compound; symmetry; theory; result; expt.
YCCl; C2/m; r2SCAN+rVV10; density 3.84 g/cm³; -
Al2Be2Y; I4/mmm; r2SCAN; "density 3.41 g/cm³; energy above competing phases 35 meV/atom; cohesive energy 4.13 eV/atom; states at Fermi level 0.27 per eV per atom"; -
U2KO6; P42/mmc; r2SCAN+U; "density 6.69 g/cm³; energy above competing phases 37 meV/atom"; -
YNiGe3; Cmmm; r2SCAN; "density 6.80 g/cm³; energy above competing phases -11 meV/atom; cohesive energy 4.69 eV/atom; states at Fermi level 0.25 per eV per atom"; -
ordered Cd0.5Zn0.5Te; R3m; r2SCAN+rVV10; "density 5.74 g/cm³; energy above competing phases 21 meV/atom; cohesive energy 2.51 eV/atom"; -
KFeIr2O8; P2/c; r2SCAN+U; "density 6.65 g/cm³; energy above competing phases 54 meV/atom"; -
FeMnW4B4; P4/m; r2SCAN; "density 13.98 g/cm³; energy above competing phases -5 meV/atom; cohesive energy 6.86 eV/atom; states at Fermi level 0.24 per eV per atom"; -
AlAu2Sc; Fm-3m; PBEsol; "density 11.22 g/cm³; mean distance to the nearest neighbour 2.818 Å; lattice constant a 6.508 Å; mean distance from the Al site to its 8 nearest neighbours 2.818 Å"; a = 6.53 Å